ZnF2 [Pa-3, #205] by r2SCAN -> mean atomic volume 10.5 A^3/atom; vs experiment: ZnF2 (P42/mnm): volume 11.55 Å³/atom (diffraction)
YScInN3 [I4mm] by r2SCAN (remark: doubtful: it includes the strain energy of another functional's geometry) -> enthalpy of formation -1.34 eV atom⁻¹
CdBe(SCN)4 [C2, #5] by r2SCAN -> r2SCAN-calculated ε_inf 2.32
VO2(OH) [C2, #5] by r2SCAN+rVV10 -> lowest optical phonon frequency ω_opt(Γ) 87 cm⁻¹, highest phonon frequency at Γ with the non-analytical term correction 3116 cm⁻¹
2H-SiC, at 5 GPa by optB88-vdW -> theoretical minimum direct band gap 4.128 eV; vs experiment: SiC (3C, F-43m) at ambient pressure: smallest direct gap 5.8 eV (X5v-X1c critical point transition, assigned with band calculation, reflectivity)
Rb2TiTeS2 [Cmcm] by HSEsol -> theoretical smallest direct band-gap energy Eg,dir 1.61 eV, ρ 3.77 g/cm3, ΔE vs. competing phases -35 meV per atom
KNaO [P-43m, #215] by r2SCANh -> enthalpy of formation -1.18 eV atom⁻¹
K2LiVBr6 [C2/m, #12] by r2SCAN+rVV10 -> ρ 3.61 g/cm3, ΔE vs. competing phases -3 meV per atom, cohesive energy Ec 3.34 eV atom⁻¹
antifluorite Na2O by PET-OMAD-S (machine-learned potential) (remark: without LO-TO splitting) -> ω_max(Γ) 275 cm⁻¹
Rb2V5O10 [P1, #1] by r2SCAN+U (remark: the magnetic order is undecided) -> largest local moment 1.38 μB, μ0M 0.32 T, E(lowest non-FM order) − E(FM) 0.0 meV per magnetic atom
fluorite-type SnO2 by PET-OMAD-S (machine-learned potential) -> energy difference ΔE vs. the rutile-type polymorph 226.8 meV per atom
ScPt2Sn [Fm-3m, #225] by r2SCAN -> lowest optical phonon frequency at Γ (imaginary shown as negative) 32.39 cm⁻¹
Ti4Ni4Be2Si5 [I4/mmm, #139] by r2SCAN -> ρ 5.26 g/cm3, ΔE vs. competing phases 18 meV per atom, cohesive energy Ec 5.25 eV atom⁻¹, electronic DOS g(EF) 0.55 per eV per atom
cubic perovskite CsCaBr3 [Pm-3m, #221] by PBEsol -> ρ 3.808 g/cm3, mean nearest-neighbour (NN) spacing 3.057 Å, lattice constant a 5.646 Å, mean distance between the calcium site and the 6 closest atoms 2.823 Å; vs experiment: a = 5.69 Å; CsCaBr3 (Pm-3m): density 3.72 g/cm³ (Eu2+-doped)
HfSSe [P3m1, #156], freestanding sheet, 5L by MACE-MPA-0+D3(BJ) (machine-learned potential) -> cleavage energy 0.44 J m⁻²
Li4Pb [R-3m, #166] by r2SCAN -> K0 23 GPa